tetragonal PdAgAu<sub>2</sub> (P4/mmm) by DFT (r2SCAN) → enthalpy of formation -0.11 eV per atom
trigonal Sc<sub>3</sub>AsSeS (P3m1) by r2SCAN+rVV10 → enthalpy of formation -1.89 eV per atom
K2NiF4-type distrontium titanate by DFT (r2SCAN) → enthalpy of formation -3.35 eV per atom [lab value: formation enthalpy = -2288 kJ/mol, or -3.387 eV/atom (298 K, Kubaschewski's thermochemical tables)]
orthorhombic ZnNiO(AsO<sub>4</sub>) (Pnma) by r2SCAN+U → enthalpy of formation -1.34 eV per atom
cubic ScRhTe (F-43m) by RPA@r2SCAN → enthalpy of formation -1.14 eV per atom
monoclinic NaBa<sub>2</sub>YTe<sub>4</sub> (P2/m) by r2SCAN+rVV10 → enthalpy of formation -1.78 eV per atom
trigonal Bi<sub>2</sub>Ge<sub>2</sub>Te<sub>5</sub> (P-3m1) by DFT (r2SCAN) → enthalpy of formation -0.14 eV per atom [lab value: formation enthalpy = -210 kJ/mol (powder, 298 K, EMF of concentration cells)]
monoclinic Na<sub>3</sub>NpV<sub>2</sub>Se<sub>6</sub> (C2/m) by DFT (r2SCAN) → enthalpy of formation -1.37 eV per atom
K6NaGeO3(PO4)S (P21) by hybrid DFT (HSE06) → enthalpy of formation -1.84 eV per atom
TiAg₂BeO₄ (I4̄2m, no. 121) by SevenNet-l3i5 (machine-learned potential) → enthalpy of formation -1.76 eV per atom
FeRhS4 (P21/c) by DFT (r2SCAN) → enthalpy of formation -0.48 eV per atom
hexagonal SrLa<sub>2</sub>Au<sub>6</sub> (P6/mmm) by DFT (r2SCAN) → enthalpy of formation -0.84 eV per atom